Computed values

We ran PET-OMAD-S (machine-learned potential) on Au2CuIn intermetallic (space group P3m1, trigonal) and found that its energy of formation is 0.06 eV/atom.
We ran PBE on Ag2InSn intermetallic (space group P4/mmm, tetragonal) and found that its energy of formation is 0.05 eV/atom.
When Co3GaSnS2 (cobalt gallium tin sulfide) (space group R-3m, rhombohedral) is calculated with PBE, the energy of formation is -0.36 eV/atom.
We ran r²SCAN on NaMgRhH6 (sodium magnesium rhodium hydride) (space group F-43m, cubic) and found that its energy of formation is -0.38 eV/atom.
We ran r²SCAN on LaAuO2 (lanthanum gold oxide) (space group P63/mmc, hexagonal) and found that its energy of formation is -2.37 eV/atom.
When Ra3Al2Ge2 (radium aluminum germanide) (space group Immm, orthorhombic) is calculated with r²SCAN, the energy of formation is -0.45 eV/atom.
When GaRhO3 (gallium rhodium oxide) (space group P63/mmc, hexagonal) is calculated with r²SCAN, the energy of formation is -1.47 eV/atom.
When AlICl2 (space group C2/m) is calculated with r2SCAN+D4, the energy of formation is -1.42 eV/atom.
We ran r²SCAN on NaRhIn2 intermetallic (space group Cmcm, orthorhombic) and found that its energy of formation is -0.32 eV/atom.
We ran PBEsol on Ca2SmRh2 intermetallic (space group C2/m, monoclinic) and found that its energy of formation is -0.42 eV/atom.
We ran r²SCAN on CsRbCo2O5 (cesium rubidium cobalt oxide) (space group R3, rhombohedral) and found that its energy of formation is -1.34 eV/atom.
When CdSn2Cl6 (space group P-31m) is calculated with LDA, the energy of formation is -1.14 eV/atom.
When Fe2OCl4·4H2O (space group P-42m, tetragonal) is calculated with r2SCAN+U+rVV10, the energy of formation is -1.11 eV/atom.
We ran r2SCAN+rVV10 on K2NiBr6 (potassium nickel bromide) (space group P63mc, hexagonal) and found that its energy of formation is -1.07 eV/atom.
We ran PBE on LuAsO4 (space group Cmcm, orthorhombic) and found that its energy of formation is -2.25 eV/atom.
When Li2BaGeO4 (space group I-42m, tetragonal) is calculated with HSE06, the energy of formation is -2.25 eV/atom.
When KCdScTe3 (potassium cadmium scandium telluride) (space group Cmcm, orthorhombic) is calculated with r²SCAN, the energy of formation is -1.14 eV/atom.
We ran r2SCAN+rVV10 on NaAgPb2Cl6 (sodium silver lead chloride) (space group R3, rhombohedral) and found that its energy of formation is -1.38 eV/atom.
When PaN2 (protactinium nitride) (space group Fddd, orthorhombic) is calculated with PBEsol, the energy of formation is -1.50 eV/atom.
We ran MACE-MPA-0 (machine-learned potential) on Al2AsPO8 (space group I-4, tetragonal) and found that its energy of formation is -2.50 eV/atom.
We ran SevenNet-0+D3(BJ) (machine-learned potential) on HfZr3Se8 (hafnium zirconium selenide) (space group I-42m, tetragonal) and found that its energy of formation is -1.22 eV/atom.
When Ba3Zr2TeO9 (space group P-3m1) is calculated with r²SCAN, the energy of formation is -3.00 eV/atom.
When Ni4B3N3 (space group P3m1, trigonal) is calculated with r²SCAN, the energy of formation is -0.67 eV/atom.
We ran PBEsol on MoWC2 (molybdenum tungsten carbide) (space group R-3m, rhombohedral) and found that its energy of formation is 0.14 eV/atom.
When HgAuSBr (space group Pmma) is calculated with HSE06+D3, the energy of formation is -0.17 eV/atom.
When Co5F14 (space group P-1) is calculated with r2SCAN+U, the energy of formation is -2.15 eV/atom.
We ran HSE06 on K2NaAs (potassium sodium arsenide) (space group Cmcm, orthorhombic) and found that its energy of formation is -0.37 eV/atom.
We ran PBE on MgBe2N2 (magnesium beryllium nitride) (space group P-3m1, trigonal) and found that its energy of formation is -1.03 eV/atom.
When SmOBr (space group P4/nmm) is calculated with optB86b-vdW, the energy of formation is -3.04 eV/atom. Measurements on SmOBr (P4/nmm) find a formation enthalpy of -941.3 kJ/mol, or -3.252 eV per atom (with estimated heat capacities, at 298 K, by Knudsen effusion).
When ScCuGe (scandium copper germanide) (space group F-43m, cubic) is calculated with r²SCAN, the energy of formation is -0.63 eV/atom.
When MgScAlO4 (magnesium scandium aluminum oxide) (space group R3m, rhombohedral) is calculated with r²SCAN, the energy of formation is -3.36 eV/atom.
We ran r²SCAN on KTiO(BO3) (space group P3, trigonal) and found that its energy of formation is -2.81 eV/atom.